Calculated properties

HSE06 run on BiLuF6 (space group Pmn21) finished: calculated smallest direct gap = 7.21 eV
HSE06 run on Zn2GeSe4 (space group I-4) finished: calculated smallest direct gap = 2.05 eV
HSE06 run on Zr3K2O7 (space group P21/m) finished: calculated smallest direct gap = 5.99 eV
HSE06 run on K5AuSb2 (space group R-3m) finished: calculated smallest direct gap = 1.78 eV
optB86b-vdW run on HSi2O3Cl (space group R3) finished: calculated smallest direct gap = 6.66 eV
HSE06 run on SrHfN2 (space group P4/nmm) finished: calculated smallest direct gap = 2.60 eV
HSE06 run on ScCuSrSe3 (space group Cmcm) finished: calculated smallest direct gap = 1.84 eV, ρ = 5.26 g/cc, energy above the convex hull of competing phases = -33 meV per atom
PBE run on FeBr3 (iron(III) bromide) (space group P1) finished: calculated smallest direct gap = 0.42 eV
HSE06 run on Zn4RbAs2P (space group P4/mmm) finished: calculated smallest direct gap = 0.59 eV
HSE06 run on PbHfO3 (lead hafnate) (space group Amm2) finished: calculated smallest direct gap = 3.99 eV, ρ = 10.02 g/cc; vs expt.: PbHfO3 (perovskite, Pbam): band gap 3.4 eV (optical measurement)
HSE06 run on Au2NaKSe2 (space group P21/m) finished: calculated smallest direct gap = 2.88 eV
HSE06 run on Cu2SrO2 (space group I41/amd) finished: calculated smallest direct gap = 3.23 eV, ρ = 5.54 g/cc, energy above the convex hull of competing phases = -8 meV per atom; vs expt.: band gap 3.3 eV (tetragonal, direct), density 5.51 g/cm³ (single crystal, direct density measurement)